Crystal; Space group; Method; Remark; Site magnetic moment (max.) [μ_B]; Magnetic polarization J [T]; Magnitude of the spin polarization at the Fermi level [%]; E(lowest non-FM order) − E(FM) [meV per magnetic atom]; experimental value
Mn4Ir7Ge6; Im-3m; r²SCAN; the magnetic order is undecided; 4.19; 0.83; 34; 1; ordered moment = 4.11 μB (for Mn, 10 K, neutron powder diffraction)